Computed values

| Formula | Space group | Case | Functional | Remark | Result | observed |
|---|---|---|---|---|---|---|
| HfTa4C5 | P63/mmc | - | DFT-r2SCAN | - | mean atomic volume 11.5 Å³ per atom | - |
| B8 MgTe | - | - | r2SCAN+rVV10 | - | crystal density 4.85 g/cm³; decomposition energy (negative if stable) 23 meV per atom; atomization energy per atom 3.17 eV/atom | MgTe (phase not stated): cohesive energy 571 kJ/mol (heats of formation); MgTe (wurtzite, P63mc): density 3.85 g/cm³ |
| HfZrCSi | P4/mmm, No. 123 | - | DFT-r2SCAN | without LO-TO splitting | highest optical phonon frequency at Γ 467 cm^-1 | - |
| marcasite FeS2 | Pnnm, No. 58 | at 5 GPa | PET-OMAD-S (machine-learned potential) | - | mean atomic volume 12.6 Å³ per atom | FeS2 (Pnnm) at ambient pressure: volume 13.61 Å³/atom (diffraction) |
| CNBr | Pmmn | - | r2SCAN+rVV10 | - | calculated minimum vertical gap between the valence and conduction bands 5.39 eV | - |
| Ba2YbRuO6 | Fm-3m, No. 225 | - | a test of r2SCAN's magnetic order (no splitting calculated) | - | average altermagnetic spin splitting (HSE06) 0.000 eV | - |
| H2FeO2 | - | 2D sheet | MACE-MPA-0 (machine-learned potential) | - | lowest zone-centre optic mode frequency (negative when imaginary) 188.2 cm^-1 | - |
| HgTaS2 | P6_3/mmc, No. 194 | - | r2SCAN+rVV10 | - | intermediate principal plasma energy normalized to the largest 1 | - |
| rutile HfO2 | - | - | DFT (LDA) | doubtful | static dielectric constant κ 25.1 | HfO2 (phase not stated): static permittivity 21 (approximate value) |
| fcc Pt | - | - | DFT-r2SCAN | - | resistivity ρ at 300 K 10.5 micro-ohm cm | resistivity 10.7 μΩ cm (293 K) |
| rutile GeO2 | - | (001) in-plane biaxial strain of +1.5% | DFT-PBEsol | - | mean atomic volume 9.6 Å³ per atom | unstrained GeO2 (P42/mnm): volume 9.26 Å³/atom (diffraction) |
| Ca2NiSi2 | C2/m | no spin | DFT-r2SCAN | - | crystal density 3.22 g/cm³; atomization energy per atom 4.18 eV/atom; density of states at the Fermi energy 0.52 per eV per atom | - |
| Th3Ru | Cmcm, No. 63 | - | DFT-PBEsol | - | formation energy -0.29 eV/atom | - |
| Li6BN3 | R-3m, No. 166 | - | DFT-HSE06 | - | total magnetic moment per atom 0.00 μB/atom | - |
| Zr5Au2O | I4/mmm | - | DFT-r2SCAN | - | crystal density 9.60 g/cm³; decomposition energy (negative if stable) 27 meV per atom; atomization energy per atom 5.82 eV/atom; density of states at the Fermi energy 0.59 per eV per atom | - |
| w-AlN | - | +3% [11-20] uniaxial strain | GW (G₀W₀@PBE) | - | calculated VBM–CBM gap 5.53 eV | unstrained AlN (adamantine, P63mc): band gap 6.2 eV (300 K) |